DFT results

crystal  symmetry  case  experiment  functional  bulk modulus [GPa]
Mg4RhCu  I422  -  -  r2SCAN  68
Sb2OSTe  C2/m  -  -  SevenNet-0+D3(BJ) (machine-learned potential)  24
orthorhombic ordered W0.5Mo0.5Pt  #25  -  -  r2SCAN  309
monoclinic CaGaAl intermetallic  #12  -  -  r2SCAN  56
hexagonal HfIrGa intermetallic  #189  -  -  r2SCAN  188
cubic Pb3P4 (lead phosphide)  #215  -  -  r2SCAN  35
tetragonal CoPt6Al intermetallic  #123  -  -  PET-OMat-S (machine-learned potential)  214
tetragonal NaLaYAg intermetallic  #99  -  -  PET-OMat-S (machine-learned potential)  20
orthorhombic Ti4GeN2  #63  -  -  r2SCAN  201
KSbO3-type Ir3La3O11  -  -  -  r2SCAN  161
orthorhombic Y2CoPt intermetallic  #26  -  -  r2SCAN  83
tetragonal La5Ni2Zn intermetallic  #140  -  -  r2SCAN  40
Mg2AuCu3  R-3m  -  -  PET-OMat-S (machine-learned potential)  91
orthorhombic SmAlO3 (samarium monoaluminate)  #62  -  bulk modulus = 198 GPa (orthorhombic perovskite, Brillouin scattering)  MS2  199
BaLa2TiN4  Cmcm  -  -  r2SCAN  105
triclinic Mg3V4P6O24  #2  -  -  r²SCAN+U  131
rock-salt indium monoarsenide  #225  at the lattice parameters of InP  InAs (6-coordinate, Fm-3m): bulk modulus = 40.6 GPa (high-pressure phase)  LDA  122
rhombohedral ordered In0.5Al0.5As0.25Sb0.75  #160  -  -  PBEsol  51
cubic Ba2AuP (barium gold phosphide)  #225  -  -  r²SCAN+rVV10  44
rhombohedral Ca4PtAgAu2 intermetallic  #166  -  -  r2SCAN  55
tetragonal Mg4Ag5Bi intermetallic  #123  -  -  r2SCAN  69
orthorhombic PbCuPt2O6 (lead copper platinum oxide)  #65  -  -  MACE-MPA-0 (machine-learned potential)  137
hexagonal La2S2HF  #187  -  -  PBEsol  91
Ge2Sn2Si3C  Amm2  -  -  HSE06  82